{"formula": "KAs4O6(N3)", "sg": "P6/mmm", "case": "(10-10) surface, ending in half a plane of O over 2 As, from the bulk band edges", "xc": "DFT-r2SCAN", "surface electron affinity χ [eV]": 1.75}
{"formula": "RaMgF4", "sg": "Cmc21", "xc": "DFT-r2SCAN", "E_form [eV/atom]": -3.97}
{"formula": "LiMnPuO6", "sg": "P-31c", "xc": "DFT-r2SCAN", "saturation magnetization [T]": 0.45}
{"formula": "orthorhombic Y9C4OI8", "sg": "Pmmn", "xc": "r2SCAN+rVV10", "ε′(633 nm)": 6.6, "imaginary part of the dielectric function at 633 nm": 2.2}
{"formula": "Sc2InSe", "sg": "R3m", "xc": "DFT-r2SCAN", "electric field gradient (EFG) V_zz at indium nuclei [×10²¹ V/m²]": -24.1, "EFG asymmetry parameter η at the In site": 0.00, "magnitude of e²qQ/h at the In site [MHz]": 449, "highest In NQR frequency [MHz]": 74.9, "electric field gradient (EFG) V_zz at selenium nuclei [×10²¹ V/m²]": 2.95, "EFG asymmetry parameter η at the Se site": 0.00}
{"formula": "orthorhombic SrCu6Al", "sg": "Immm", "xc": "DFT-r2SCAN", "remark": "metallic, and in good metals electrons carry most of the heat", "bulk/shear modulus ratio": 2.54, "longitudinal sound velocity [km s⁻¹]": 4.12, "transverse acoustic velocity [km s⁻¹]": 2.09, "average sound speed v_avg [km s⁻¹]": 2.34, "θ_D [K]": 275, "minimum lattice thermal conductivity [W/mK]": 0.72}
{"formula": "Sc6TcO12", "sg": "R-3", "xc": "DFT-HSE06", "calculated minimum direct band gap [eV]": 1.80}
{"formula": "rhombohedral Mn2Fe3Ni3", "sg": "R-3m", "xc": "DFT-PBEsol", "remark": "doubtful", "ρ [g/cm³]": 9.100, "nearest-neighbor distance averaged over all atoms [Å]": 2.398, "a [Å]": 2.438, "c-axis lattice parameter [Å]": 48.23, "mean distance between the nickel site and the 12 closest atoms [Å]": 2.462}
{"formula": "CaSc2Se4", "sg": "Fd-3m", "xc": "full matrix elements in PBEsol, on HSE06's bands", "μ_h from full matrix elements [cm2/V·s]": 8}
{"formula": "KMnPu2Se4", "sg": "Cmcm", "xc": "r2SCAN+rVV10", "saturation magnetization [T]": 0.32, "spin polarization at the Fermi level [%]": 100}
{"formula": "orthorhombic tridymite (silica)", "sg": "C2221", "case": "+2.4% isotropic strain within the (010) plane", "xc": "DFT-PBEsol", "calculated smallest direct gap [eV]": 5.579, "experimental value": "unstrained SiO2 (P42/mnm): optical gap = 8.75 eV (single crystal, 290 K, optical absorption threshold)"}
{"formula": "amorphous As2Se3", "case": "holes trapped by the film itself", "xc": "DFT-HSE06", "remark": "this method missed its lab check; a learned potential made the glass; often inside a band", "standard deviation over sites of the vertical charge transition level above the VBM, charge +1 to +2 [eV]": 0.14}